Computed values

| Crystal | Symmetry | Case | Functional | Result | observed |
|---|---|---|---|---|---|
| NbMoIr₂Co₄ | Cmmm, no. 65 | - | PBEsol | lattice constant a 7.286 Å; lattice constant b 7.406 Å; lattice constant c 3.700 Å; density 13.46 g/cm³; mean distance to the nearest neighbour 2.577 Å | - |
| AgAl₇ | Fm3̄m, no. 225 | - | r²SCAN | lattice constant a 8.019 Å | - |
| In₅GaP₃Sb₃ | P3m1, no. 156 | tin dopant on an antimony site (SnSb) (site 1 of 3), sublattice concentration 1/9 | r²SCAN | lattice constant a 4.336 Å; lattice constant c 21.59 Å; mean distance from the doped site to its 4 nearest neighbours 2.748 Å; change in volume per atom 0.013 % | - |
| ordered K₂LiAl₀.₅Ga₀.₅P₂ | I222, no. 23 | at a pressure of 6 GPa | HSE06 | lattice constant a 5.878 Å; lattice constant b 5.864 Å; lattice constant c 14.02 Å; density 2.687 g/cm³; mean distance to the nearest neighbour 2.662 Å; shortest distance from Ga to its first shell of neighbours 2.389 Å | - |
| Cs2HfBrI5 | I4mm | Rb substituting for Cs, 1 in 8 | r²SCAN | lattice constant a 8.316 Å; lattice constant c 11.53 Å; mean distance from the doped site to its 12 nearest neighbours 4.112 Å; change in volume per atom -0.502 % | - |
| K₂NbSnO₆ | Fm3̄m, no. 225 | tantalum dopant on a niobium site (TaNb), sublattice concentration 1/4 | r²SCAN | lattice constant a 8.082 Å; mean distance from the doped site to its 6 nearest neighbours 1.981 Å; change in volume per atom -0.047 % | - |
| Sr₄Zn | I4/mmm, no. 139 | - | PBEsol | lattice constant a 3.966 Å; lattice constant c 26.59 Å; density 3.303 g/cm³; mean distance to the nearest neighbour 3.595 Å | - |
| chalcostibite CuSbS₂ | - | -0.8% [010] uniaxial strain | HSE06 | lattice constant a 6.073 Å; lattice constant b 3.776 Å; lattice constant c 14.63 Å; density 4.937 g/cm³; mean distance to the nearest neighbour 2.348 Å; shortest distance from Cu to its first shell of neighbours 2.317 Å | CuSbS2 (Pnma): a = 6.018, b = 3.796, c = 14.495 Å (diffraction, on the paper's own axes); unstrained CuSbS2 (chalcostibite, Pnma): density 4.95 g/cm³ |
| FeCo₄Ni₈ | C2/m, no. 12 | at a pressure of 8 GPa | PBEsol | lattice constant a 7.707 Å; lattice constant b 3.418 Å; lattice constant c 10.02 Å; density 9.606 g/cm³; mean distance to the nearest neighbour 2.412 Å | - |
| Y₂AuCuGe₂ | P3m1, no. 156 | - | PBEsol | lattice constant a 4.331 Å; lattice constant c 7.131 Å; density 8.364 g/cm³; mean distance to the nearest neighbour 2.677 Å | - |
| CsAlF₄ | P4/mmm, no. 123 | - | r²SCAN | lattice constant a 3.720 Å; lattice constant c 6.493 Å; density 4.358 g/cm³; mean distance to the nearest neighbour 2.002 Å; mean distance from Al to its 6 nearest neighbours 1.825 Å | - |
| Cd₅HgS₄Te₂ | P1, no. 1 | - | HSE06 | lattice constant a 4.324 Å; lattice constant b 7.504 Å; lattice constant c 11.43 Å | - |